DFT results

* HfSi2O6 (C2/c, #15), pH: 7: a Pourbaix diagram (r²SCAN, with tabulated energies of ions and oxides) thermodynamic driving force for aqueous decomposition at pH 7 and a potential of 1.23 V 0.06 eV per atom, fraction of atoms, not counting oxygen and hydrogen, that pass into solution or the gas phase at pH 7 and a potential of 1.23 V 33 %, volume ratio of oxygen-containing solid products to the parent phase at pH 7 and 1.23 V 0.6
* ordered Ga0.5Al1.5O3 (R3, #146), pH: 7: a Pourbaix diagram (r²SCAN, with tabulated energies of ions and oxides) thermodynamic driving force for aqueous decomposition at pH 7 and a potential of 1.23 V 0.02 eV per atom, fraction of atoms, not counting oxygen and hydrogen, that pass into solution or the gas phase at pH 7 and a potential of 1.23 V 0.00 %, volume ratio of oxygen-containing solid products to the parent phase at pH 7 and 1.23 V 1.9
* ScAlO3 perovskite, pH: 7: a Pourbaix diagram (r²SCAN, with tabulated energies of ions and oxides) thermodynamic driving force for aqueous decomposition at pH 7 and a potential of 1.23 V 0.02 eV per atom, fraction of atoms, not counting oxygen and hydrogen, that pass into solution or the gas phase at pH 7 and a potential of 1.23 V 0.00 %, volume ratio of oxygen-containing solid products to the parent phase at pH 7 and 1.23 V 1.6
* PtSnTe (Pbca, #61), pH: 7, window: potential: a Pourbaix diagram (r²SCAN, with tabulated energies of ions and oxides) thermodynamic driving force for aqueous decomposition at pH 7 and a potential of 1.23 V 2.72 eV per atom, fraction of atoms, not counting oxygen and hydrogen, that pass into solution or the gas phase at pH 7 and a potential of 1.23 V 33 %, volume ratio of oxygen-containing solid products to the parent phase at pH 7 and 1.23 V 1.0, lower potential limit of aqueous stability at pH 7 -0.40 V, anodic stability limit in aqueous solution at pH 7 0.21 V
* TiPtAl (P63/mmc, #194), pH: 7: a Pourbaix diagram (r²SCAN, with tabulated energies of ions and oxides) thermodynamic driving force for aqueous decomposition at pH 7 and a potential of 1.23 V 5.14 eV per atom, fraction of atoms, not counting oxygen and hydrogen, that pass into solution or the gas phase at pH 7 and a potential of 1.23 V 0.00 %, volume ratio of oxygen-containing solid products to the parent phase at pH 7 and 1.23 V 2.4